According to DFT-r2SCAN, D019 SnNi₃ has an a-axis resistivity at 300 K of 17 μΩ cm and a ρ_c(300 K) of 7.0 μΩ cm. Experiment gives it a resistivity of 6.5 μΩ cm (single crystal, 300 K, resistivity with current along c).

At the DFT-PBEsol level, L10 PtNi shows an a-axis resistivity at 300 K of 4.2 μΩ cm and a ρ_c(300 K) of 5.0 μΩ cm.

According to PBEsol with spin–orbit coupling, CaAu2 in Imma has an a-axis resistivity at 300 K of 9.0 μΩ cm, a resistivity ρ_b at T = 300 K of 16 μΩ cm and a ρ_c(300 K) of 12 μΩ cm.

At the DFT-r2SCAN level, Nb₂Cr₃Al intermetallic in R3̄m, No. 166 shows an a-axis resistivity at 300 K of 18 μΩ cm and a ρ_c(300 K) of 22 μΩ cm.

According to DFT-r2SCAN, NiAs-type AlP in P63/mmc has an a-axis resistivity at 300 K of 44 μΩ cm and a ρ_c(300 K) of 25 μΩ cm.

At the DFT-r2SCAN level, strontium lanthanum silver germanide (SrLaAg₂Ge₂) in P3̄m1, No. 164 shows an a-axis resistivity at 300 K of 40 μΩ cm and a ρ_c(300 K) of 300 μΩ cm.

According to DFT-r2SCAN, Ti3O2 in R-3c has an a-axis resistivity at 300 K of 77 μΩ cm and a ρ_c(300 K) of 60 μΩ cm.

At the PBEsol with spin–orbit coupling level, Ag₃Sn intermetallic in Imm2, No. 44 shows an a-axis resistivity at 300 K of 7.7 μΩ cm, a resistivity ρ_b at T = 300 K of 8.1 μΩ cm and a ρ_c(300 K) of 7.5 μΩ cm. In the lab, Ag3Sn (Cu3Ti type (oP8), Pmmn) shows a resistivity of 12.5 μΩ cm.

At the DFT-r2SCAN level, YMgPd intermetallic in P6̄2m, No. 189 shows an a-axis resistivity at 300 K of 82 μΩ cm and a ρ_c(300 K) of 36 μΩ cm.

According to PBEsol with spin–orbit coupling, Hf₂Ni intermetallic in I4/mcm, No. 140 has an a-axis resistivity at 300 K of 200 μΩ cm and a ρ_c(300 K) of 120 μΩ cm.

According to DFT-r2SCAN, YCuIn intermetallic in P6̄2m, No. 189 has an a-axis resistivity at 300 K of 45 μΩ cm.

At the DFT-r2SCAN level, ordered ZrSb₀.₅P₀.₅ in P6₃/mmc, No. 194 shows an a-axis resistivity at 300 K of 29 μΩ cm and a ρ_c(300 K) of 32 μΩ cm.

According to DFT-r2SCAN, SmCuCd in P-62m has an a-axis resistivity at 300 K of 51 μΩ cm and a ρ_c(300 K) of 26 μΩ cm.

According to DFT-r2SCAN, yttrium aluminum carbide (Y₃AlC₃) in Pmma, No. 51 has an a-axis resistivity at 300 K of 30 μΩ cm, a resistivity ρ_b at T = 300 K of 26 μΩ cm and a ρ_c(300 K) of 62 μΩ cm.

According to DFT-r2SCAN, lanthanum rhodium silicide (La₂Rh₃Si₅) in Ibam, No. 72 has an a-axis resistivity at 300 K of 160 μΩ cm, a resistivity ρ_b at T = 300 K of 120 μΩ cm and a ρ_c(300 K) of 86 μΩ cm.